Calculated properties

Compound & Symmetry & System & Functional & Remark & Result & expt. \\
\hline
Cl$_{6}$CrIn$_{2}$Li & #225 & - & r²SCAN+U shifted to the HSE06 gap & - & direct absorption at 589 nm 0.00 per μm; efficiency of an ideal solar cell 0.5 μm thick by direct absorption 1.9 % & - \\
HfNi4P2 & P42/mnm & - & r²SCAN & - & mean linear thermal expansion (1000 K) 12.0 ppm/K; mean linear thermal expansion (1300 K) 12.2 ppm/K & - \\
(110)-oriented RuTa$_{2}$ surface & #123 & 6.7-Å-thick slab & DFT-LDA & doubtful: it includes the strain energy of another functional's geometry & surface energy 2.8 J/m² & - \\
YAg & Pm-3m & - & vdW-DF-cx & - & volume 23 Å³ per atom & volume 23.52 Å³/atom (diffraction) \\
InVSbF6 & P3 & - & r²SCAN+U+rVV10 & - & volume 16 Å³ per atom & - \\
FeGaMn$_{4}$ & #12 & - & r²SCAN & - & volume 13 Å³ per atom & - \\
Al$_{2}$MoOs$_{3}$ & #164 & - & r²SCAN & - & density 14.18 g/cm³; energy above competing phases 18 meV/atom; cohesive energy 6.54 eV/atom; states at Fermi level 0.17 per eV per atom & - \\
ScSnZr & #129 & - & r²SCAN & - & states at the Fermi level 0.54 per eV per atom & - \\
Mn2FeCoNi2 & P3m1 & - & GGA-PBEsol & - & volume 11 Å³ per atom & - \\
Ca$_{6}$OSc$_{2}$ & #225 & - & r²SCAN & - & density of states within about 0.2 eV of the Fermi level 1.417 states/eV per atom; shear modulus (Hill average) 10.36 GPa; Young's modulus (Hill average) 27.85 GPa; elastic constant C11 34.09 GPa; elastic constant C12 27.61 GPa; elastic constant C44 21.37 GPa & - \\
Ti2Pd3 on ZnO(10-10) & - & - & r²SCAN with HSE06 band edges & this method failed its lab check & electron barrier -0.21 eV; hole barrier 2.71 eV & - \\
AgAlCaLa & #99 & - & GGA-PBEsol & - & shear modulus (Hill average) 21.41 GPa; Young's modulus (Hill average) 55.79 GPa; elastic constant C11 63.51 GPa; elastic constant C12 33.98 GPa; elastic constant C13 42.72 GPa; elastic constant C33 59.27 GPa & - \\
NdRu2Ge2 & I4/mmm & - & r²SCAN & - & states at the Fermi level 0.41 per eV per atom & - \\
CdGaNO & #29 & - & r²SCAN+rVV10 & - & formation energy -1.0 eV per atom & - \\
Mg(ClO$_{4}$)$_{2}$·2H$_{2}$O & #12 & - & r²SCAN+rVV10 & has imaginary modes & most imaginary phonon frequency -61 cm-1; highest phonon frequency 3812 cm-1; highest longitudinal phonon frequency at gamma 3811 cm-1 & - \\
Ba$_{2}$GaPd$_{4}$Sb$_{3}$ & #115 & - & r²SCAN & - & absorption of a small sphere in water (400 to 700 nm) 29 μm²/μm³; absorption of a small sphere in water (700 to 1350 nm) 7.3 μm²/μm³ & - \\
CeP$_{2}$Pd$_{2}$ & #139 & - & r²SCAN & - & interband ε2 (3 eV) 10; interband ε2 (5 eV) 7.8 & - \\
P$_{2}$Se$_{6}$Sn$_{2}$ & #14 & - & r²SCAN with spin–orbit coupling & The undoped crystal's own electrons and holes change the coefficient by 10 μV/K or more up to 10¹⁸ per cm³ at 900 K, and the second set's often at heavier doping and lower temperature too. Those values hang on the gap, and on giving electrons and holes the same relaxation time. r2SCAN usually makes a gap too narrow. HSE06 gives these bands a gap of 1.67 eV & undoped Seebeck coefficient (900 K) -436 μV/K & - \\
N$_{2}$Zr$_{3}$ & #166 & +2.4% uniaxial strain parallel to [1$\bar{1}$00] & GGA-PBEsol & without LO-TO splitting & highest zone-center phonon frequency 486 cm⁻¹ & - \\
AlCuMgPt & #216 & - & r²SCAN & - & colour CIELAB (L*) 76; colour CIELAB (a*) 23; colour CIELAB (b*) 3; colour CIELAB (C*) 23 & - \\
Sn$_{2}$Th & #63 & - & r²SCAN & - & bulk modulus 76 GPa & - \\
(100)-oriented B$_{2}$BaMnO$_{5}$ surface & #14 & outermost layer O, subsurface Ba & r²SCAN+U & - & surface energy 0.9 J/m² & - \\
Bi$_{2}$Te$_{3}$ & #12 & antimony incorporated on the tellurium sublattice, Wyckoff site 4i, x = 0.43, y = 0, z = 0.14 & HSE & - & transition level above valence band (+1/0) 0.54 eV; transition level below conduction band (+1/0) 0.00 eV & - \\
KS$_{2}$Zr & #166 & - & r²SCAN & - & states at the Fermi level per eV per atom of its element (Zr 4d) 1.28; states at the Fermi level per eV per atom of its element (S 3p) 0.11 & - \\